According to BLYP, Co4PtNi [P6/mmm] (remark: doubtful: it includes the strain energy of another functional's geometry) has an E_form of 0.03 eV/atom.

At the SCAN+rVV10 level, C₄H₆N₄O₄ [#148] shows a cell volume per atom of 8.6 Å3/atom. In experiments on it, the volume is 9.41 Å³/atom (293 K, diffraction).

At the r²SCAN+U level, a neutral missing oxygen atom (Va_O) in VMg₃O₄ [#65] (site 4h at 0.24 0 0.5, O-rich) shows a ΔEf of 6.69 eV.

At the DFT (r2SCAN) level, SnPd₆Ca₂ [#12] shows a single-crystal elastic constant C11 of 153 GPa, a single-crystal elastic constant C12 of 75.3 GPa, a single-crystal elastic constant C13 of 79.3 GPa, a single-crystal elastic constant C22 of 159 GPa, a single-crystal elastic constant C23 of 91.9 GPa and a single-crystal elastic constant C33 of 151 GPa.

At the DFT-PBEsol level, Se substituting for B in Hf4In2BN [P-3m1] (1 in 4) shows a density of states N(E) averaged over approximately EF ± 0.4 eV of 0.376 states/eV per atom.

According to DFT (r2SCAN), AuPd₆V₂ [#12] has a single-crystal elastic constant C46 of 6.4 GPa.

At the r²SCAN+rVV10 with HSE06 band edges level, KBr(100) on rhombohedral GeTe(11-20) shows a valence band offset ΔEv (positive if lower in GeTe) of -2.30 eV and a conduction band offset ΔEc (positive if lower in GeTe) of 2.51 eV.

At the Hartree-Fock level, BeCdZnMgSe₄ [#82] shows a wavenumber of the lowest-lying optical phonon at the Brillouin zone centre (negative if imaginary) of 79.30 cm^-1.